DFT results

* trigonal SrGe2S2 (P-3m1, trigonal): r²SCAN average volume per atom 26.7 Å3/atom
* rhombohedral AuCuSn2 (R3, rhombohedral): PET-MAD-S 1.6 (machine-learned potential) average volume per atom 20.9 Å3/atom
* cubic ZnSe (Fm-3m, cubic): GGA-PBEsol average volume per atom 18.2 Å3/atom [measured: ZnSe (F-43m): volume 22.55 Å³/atom (diffraction)]
* trigonal AlHTe (P3m1, trigonal): HSE average volume per atom 28.6 Å3/atom
* cubic CdAu5 (F-43m, cubic): r²SCAN average volume per atom 19.2 Å3/atom
* ThIr3Si2 (Imma): r²SCAN average volume per atom 16.5 Å3/atom
* tetragonal Sr2NiNbO6 (I4/mcm, tetragonal): r²SCAN average volume per atom 12.0 Å3/atom
* Li2IrTlH6 (R3m): r²SCAN average volume per atom 10.6 Å3/atom